Within r²SCAN, anti-Ruddlesden–Popper Ca4As2O [I4/mmm] is found to have an atomic volume of 22.6 Å³/atom.
TbSn3Bi5 [P3m1, No. 156] was studied in r²SCAN+rVV10, where its atomic volume equals 34.6 Å³/atom.
In2Ga5As6Sb [R3m, No. 160] was studied in PET-OMAD-S (machine-learned potential), where its frequency of the lowest Γ-point optical mode (negative values denote imaginary frequencies) equals 24.29 1/cm.
Experimentally, Cd0.25Zn0.75Se (alloy, F-43m) has a band gap of 2.46 eV (film, 15 K, photoluminescence). Within LDA, ordered Cd0.25Zn0.75Se [P-4m2, No. 115] is found to have a computed minimum direct band gap of 0.940 eV.
In3AlNP3 [Cm, No. 8] was studied in r²SCAN, where its ΔE_f equals -0.29 eV atom⁻¹.
Within r²SCAN, Li2UNp2S6 [C2/m, No. 12] is found to have an E_hull of 52 meV/atom, an E_coh of 5.06 eV atom⁻¹, a density of 5.85 g/cm3 and a DFT+SOC formation energy of -1.839 eV atom⁻¹.
LaY2Sc2 [P4/mbm, No. 127] was studied in r²SCAN, where its ρλ along the worst axis equals 35.5 ×10⁻¹⁶ Ω m².
Within r²SCAN, Ta2VPt [Ama2, No. 40] is found to have a computed E_g^SOC of 0.00 eV.